Simulation summary

Crystal & Space group & Case & Method & Lowest optical phonon at the zone centre (negative if imaginary) [cm⁻¹] & Mean linear thermal expansion coefficient at 300 K [10⁻⁶/K] & Mean Grüneisen parameter at 300 K & Heat capacity at constant pressure at 300 K [J/(mol K)] & Entropy at 298.15 K [J/(mol K)] & expt. \\
\hline
cubic LaPb3 & Pm-3m, cubic & external pressure of 2 GPa & PET-OMAD-S (machine-learned potential) & 56.76 & 20.71 & 2.295 & 103.08 & 220.80 & LaPb3 (Pm-3m) at ambient pressure: linear thermal expansion coefficient = 17.7 10⁻⁶/K (298 K, thermal expansion measured between 77 and 900 K) \\